Calculated properties

At the r²SCAN+rVV10 level, cubic calcium dodecaboride(311) (Fm-3m) shows a surface energy of 2.64 J/m2.

According to HSE06 with spin–orbit coupling, holes in ZrNiSi (Pnma) has a Seebeck coefficient at 900 K (doping 1e+18 per cm³) of -40 μV/K, a Seebeck coefficient at 900 K (doping 1e+19 per cm³) of -39 μV/K, a Seebeck coefficient at 900 K (doping 1e+20 per cm³) of -31 μV/K and a Seebeck coefficient at 900 K (doping 1e+21 per cm³) of 38 μV/K.

According to r²SCAN, monoclinic Al1 Fe3 Mn1 (P21/c) has a density of 6.58 g/cm³, an energy above competing phases of 66 meV/atom, a cohesive energy of 4.25 eV/atom and a states at Fermi level of 0.56 per eV per atom.

At the r²SCAN level, rhombohedral strontium nitride hydride (R-3m) shows a mean on site force constant (Sr) of 100 N/m, a mean on site force constant (N) of 97 N/m and a mean on site force constant (H) of 23 N/m.

At the r²SCAN with spin–orbit coupling level, tetragonal Bi2 Cl1 O4 Pr1 (P4/mmm) shows a undoped Seebeck coefficient with scattering by density of states (900 K) of -859 μV/K.

At the LDA level, cubic Ir1 Nb3 (Pm-3n) shows a computed band gap of 0.00 eV. As measured, it has a band gap of 0 eV (a metal, no gap).

According to r²SCAN, La2NiGa10 (I4/mmm) has a volume of 18.9 Å³/atom.

According to r²SCAN, monoclinic F4 H1 K5 (C2/m) has an electrons per atom (filled shells, K 3p) of 6.0, a band centre from the valence band top (filled shells, K 3p) of -12.51 eV, an electrons per atom (filled shells, H 1s) of 1.6, a band centre from the valence band top (filled shells, H 1s) of -0.22 eV, an electrons per atom (filled shells, F 2p) of 5.8 and a band centre from the valence band top (filled shells, F 2p) of -3.08 eV.

At the r²SCAN with the gap of HSE06, with independent particles level, zincospiroffite (Zn2Te3O8) shows a film's extinction coefficient k at 532 nm of 0.00 and a film's refractive index n at 532 nm of 2.08.

According to r²SCAN, TiAlSe3 (Pnma) has a density of 5.087 g/cm³, a mean distance to the nearest neighbour of 2.523 Å, a lattice constant a of 6.593 Å, a lattice constant b of 9.836 Å, a lattice constant c of 6.277 Å and a mean distance from the Se site to its 4 nearest neighbours of 2.611 Å.

At the r²SCAN+rVV10 level, C30H22F10N2O4 (P-1) shows a mean Bader charge (C) of 0.37 e, a mean Bader charge (H) of 0.14 e, a mean Bader charge (O) of -1.22 e, a mean Bader charge (N) of -1.34 e and a mean Bader charge (F) of -0.67 e.

At the DD-RSH-CAM level, Zr on Y's site in LuY3O6 (C2) (site 4c at 0.22 0.53 0.47) shows a transition level above valence band (+1/0) of 6.20 eV, a transition level below conduction band (+1/0) of 0.82 eV, a transition level above valence band (0/-1) of 6.29 eV and a transition level below conduction band (0/-1) of 0.74 eV.

At the MACE-MPA-0 (machine-learned potential) level, orthorhombic Al1 Co1 Pt1 (Pnma) (remark: without LO-TO splitting) shows a highest zone-center phonon frequency of 297 cm-1.

According to GGA-PBEsol, cubic Ge1 Pt3 (Pm-3m) (with the lattice vectors of Ni3Ge) has a density of states within about 0.2 eV of the Fermi level of 0.275 states/eV per atom and a mean Fermi velocity of 4.889 10⁵ m/s.

According to r²SCAN+rVV10 shifted to the HSE06 gap, K3Sc2UTe6 (C2/m) has a refractive index at 589 nm (perpendicular to the ab plane) of 2.48, a refractive index at 589 nm (at 19° from b) of 2.64 and a refractive index at 589 nm (at 19° from a) of 2.69.

According to r²SCAN+rVV10, rhombohedral I8 Li1 Sc3 (R-3m) has a computed whole band gap of the insulating spin of 2.83 eV.